ordered W0.5Mo0.5 (space group P2_1/m, monoclinic) by r2SCAN meta-GGA -> unit-cell parameter a 2.738 Å, unit-cell parameter b 4.469 Å, length of lattice vector c 5.241 Å, density 14.72 g cm⁻³, average nearest-neighbor distance ⟨dNN⟩ 2.732 Å, average distance between Mo and its 8 nearest neighbours 2.736 Å
PdTa2Se6 (space group C2/m, monoclinic), P substitutional on Se (site 2 of 3), 1 out of 18 by r²SCAN+D3(BJ) -> unit-cell parameter a 12.51 Å, unit-cell parameter b 3.368 Å, length of lattice vector c 10.40 Å, avg. dopant–NN distance (3 neighbors) 2.432 Å, change in cell volume per atom -1.046 %
Al7Au (space group Fm-3m, cubic), Ge substitutional on Al (next to 12 Al), 1 out of 56 by r2SCAN meta-GGA -> unit-cell parameter a 7.984 Å, avg. dopant–NN distance (12 neighbors) 2.837 Å, change in cell volume per atom 0.094 %
Ni5Co5Fe2 (space group C2/m, monoclinic) by DFT (PBEsol) -> unit-cell parameter a 10.38 Å, unit-cell parameter b 3.504 Å, length of lattice vector c 7.735 Å, density 9.221 g cm⁻³, average nearest-neighbor distance ⟨dNN⟩ 2.429 Å, conventional unit cell angle β 116.4 °
NiLu (space group Pnma, orthorhombic) by r²SCAN0 -> unit-cell parameter a 6.936 Å, unit-cell parameter b 4.040 Å, length of lattice vector c 5.297 Å
EuLi2GeS4 (space group I-42m, tetragonal) by DFT (PBEsol) -> unit-cell parameter a 6.488 Å, length of lattice vector c 7.449 Å, density 3.884 g cm⁻³, average nearest-neighbor distance ⟨dNN⟩ 2.373 Å, shortest bond length from S to its first coordination sphere 2.225 Å, d_max from S to its first coordination shell 2.416 Å [expt.: a = 6.545, c = 7.696 Å (tetragonal, 173 K), density 3.694 g/cm³ (tetragonal, 173 K, calculated from X-ray cell)]
omeiite (OsAs2) by DFT (PBEsol) -> unit-cell parameter a 5.420 Å, unit-cell parameter b 6.187 Å, length of lattice vector c 3.007 Å [expt.: a = 5.406, b = 6.175, c = 2.994 Å (298 K, diffraction, on the paper's own axes)]
ZnLi2Ge (space group F-43m, cubic) by optB86b-vdW -> unit-cell parameter a 6.120 Å [expt.: a = 6.14 Å]
TiHf2Se6 (space group R-3, rhombohedral), biaxially strained by -3% in the (0001) plane by r²SCAN+D3(BJ) -> unit-cell parameter a 6.196 Å, length of lattice vector c 18.69 Å, density 7.045 g cm⁻³, average nearest-neighbor distance ⟨dNN⟩ 2.574 Å, shortest bond length from Ti to its first coordination sphere 2.558 Å, d_max from Ti to its first coordination shell 2.558 Å
wurtzite MgTe (space group P6_3mc, hexagonal), biaxially strained by +1.5% in the (0001) plane by r2SCAN meta-GGA -> unit-cell parameter a 4.641 Å, length of lattice vector c 7.360 Å, density 3.674 g cm⁻³, average nearest-neighbor distance ⟨dNN⟩ 2.807 Å, shortest bond length from Te to its first coordination sphere 2.807 Å, d_max from Te to its first coordination shell 2.818 Å [expt.: unstrained MgTe (wurtzite, P63mc): a = 4.529, c = 7.345 Å, density 3.85 g/cm³]
ZnMgHg2Se4 (space group C2, monoclinic) by HSE06 hybrid DFT -> unit-cell parameter a 8.475 Å, unit-cell parameter b 12.00 Å, length of lattice vector c 5.994 Å, density 6.214 g cm⁻³, average nearest-neighbor distance ⟨dNN⟩ 2.538 Å
MgCd2STe2 (space group P3m1) by HSE06 hybrid DFT -> unit-cell parameter a 7.675 Å, unit-cell parameter b 4.432 Å, length of lattice vector c 10.95 Å, density 4.785 g cm⁻³, average nearest-neighbor distance ⟨dNN⟩ 2.680 Å, average distance between S and its 4 nearest neighbours 2.602 Å
Ta3S2 (space group I4/mmm, tetragonal), Hf substitutional on Ta (10-fold site), 1 out of 15 by r²SCAN+D3(BJ) -> unit-cell parameter a 3.315 Å, length of lattice vector c 14.92 Å, avg. dopant–NN distance (10 neighbors) 2.863 Å, change in cell volume per atom -3.285 %
GaCoRhHf (space group F-43m, cubic) by DFT (PBEsol) -> unit-cell parameter a 6.101 Å, density 11.99 g cm⁻³, average nearest-neighbor distance ⟨dNN⟩ 2.642 Å, minimum interatomic distance 2.642 Å
AlCu3Pt4 (space group C2/m, monoclinic), Co substitutional on Pt, 1 out of 16 by r2SCAN meta-GGA -> unit-cell parameter a 5.590 Å, unit-cell parameter b 5.585 Å, length of lattice vector c 7.468 Å, avg. dopant–NN distance (12 neighbors) 2.656 Å, change in cell volume per atom -0.528 %
CuPt5Co4 (space group P4/mmm, tetragonal), biaxially strained by +2% in the (001) plane by DFT (PBEsol) -> unit-cell parameter a 2.727 Å, length of lattice vector c 17.75 Å, density 16.04 g cm⁻³, average nearest-neighbor distance ⟨dNN⟩ 2.608 Å, shortest bond length from Pt to its first coordination sphere 2.585 Å, d_max from Pt to its first coordination shell 2.727 Å
Pd3Pb (space group Pm-3m) by DFT (PBE) -> unit-cell parameter a 4.111 Å [expt.: a = 4.01 Å (L1_2 (AuCu3 type))]
RbClO3 (space group R3m) by AM05 (remark: it relaxed far from the starting structure) -> unit-cell parameter a 5.985 Å, length of lattice vector c 9.646 Å [expt.: a = 6.092, c = 8.129 Å (KBrO3 type)]
pyrite-type OsTe2 by vdW-DF3-opt2 -> unit-cell parameter a 6.444 Å [expt.: a = 6.369 Å (pyrite)]
In4Hf3 (space group P4/mbm, tetragonal) by r2SCAN meta-GGA -> unit-cell parameter a 10.21 Å, length of lattice vector c 3.118 Å, density 10.16 g cm⁻³, average nearest-neighbor distance ⟨dNN⟩ 3.050 Å, minimum interatomic distance 3.040 Å
Al3CuTi (space group P3m1, trigonal) by r2SCAN meta-GGA -> unit-cell parameter a 4.167 Å, length of lattice vector c 5.454 Å, density 3.896 g cm⁻³, average nearest-neighbor distance ⟨dNN⟩ 2.571 Å
CrBa5N5 (space group C2/m, monoclinic), Na substitutional on Ba (site 2 of 4), 1 out of 20 by r2SCAN meta-GGA -> unit-cell parameter a 10.54 Å, unit-cell parameter b 11.72 Å, length of lattice vector c 9.434 Å, avg. dopant–NN distance (7 neighbors) 2.992 Å, change in cell volume per atom -0.716 %
HgZn7Se7Te (space group P3m1, trigonal), uniaxial [0001] strain of +1% by HSE06 hybrid DFT -> unit-cell parameter a 4.092 Å, length of lattice vector c 27.29 Å, density 5.619 g cm⁻³, average nearest-neighbor distance ⟨dNN⟩ 2.500 Å, shortest bond length from Zn to its first coordination sphere 2.470 Å, d_max from Zn to its first coordination shell 2.668 Å
V2Sr3O8 (space group R-3m, rhombohedral), Ta substitutional on vanadium, 1 out of 4 by r2SCAN meta-GGA -> unit-cell parameter a 5.695 Å, length of lattice vector c 20.11 Å, avg. dopant–NN distance (4 neighbors) 1.836 Å, change in cell volume per atom 3.037 %
SbSeCl (space group P6_3mc, hexagonal) by HSE06+D3 -> unit-cell parameter a 3.973 Å, length of lattice vector c 12.54 Å, density 4.573 g cm⁻³, average nearest-neighbor distance ⟨dNN⟩ 2.790 Å
MgPt5Sn (space group P4/mmm) by r2SCAN meta-GGA -> unit-cell parameter a 3.923 Å, length of lattice vector c 7.743 Å, density 15.59 g cm⁻³, average nearest-neighbor distance ⟨dNN⟩ 2.740 Å
AlGa3PSb3 (space group R3m, rhombohedral), biaxially strained by -0.5% in the (0001) plane by r2SCAN meta-GGA -> unit-cell parameter a 4.215 Å, length of lattice vector c 41.51 Å, density 4.933 g cm⁻³, average nearest-neighbor distance ⟨dNN⟩ 2.539 Å, shortest bond length from Al to its first coordination sphere 2.364 Å, d_max from Al to its first coordination shell 2.621 Å
PrH2 (space group Fm-3m) by vdW-DF-cx -> unit-cell parameter a 5.511 Å [expt.: a = 5.518 Å (β (fluorite), 300 K)]
Ga2Co4FeMn (space group R3m, rhombohedral), biaxially strained by +2.4% in the (11-20) plane by DFT (PBEsol) -> unit-cell parameter a 4.039 Å, length of lattice vector c 40.12 Å, density 8.723 g cm⁻³, average nearest-neighbor distance ⟨dNN⟩ 2.423 Å, shortest bond length from Ga to its first coordination sphere 2.414 Å, d_max from Ga to its first coordination shell 2.953 Å
rhombohedral SbI3 (space group R-3, rhombohedral) by RPBE (remark: it relaxed far from the starting structure) -> unit-cell parameter a 8.827 Å, length of lattice vector c 27.472 Å [expt.: a = 7.466 Å (BiI3 type)]
Ti8C5 (space group R-3m, rhombohedral) by DFT (PBEsol) -> unit-cell parameter a 6.075 Å, length of lattice vector c 14.73 Å [expt.: a = 6.115, c = 14.9 Å (trigonal ordered)]
rock-salt PbTe (space group Fm-3m, cubic), Sn substitutional on Te, 1 out of 16 by r2SCAN meta-GGA -> unit-cell parameter a 6.518 Å, avg. dopant–NN distance (6 neighbors) 3.223 Å, change in cell volume per atom -0.833 %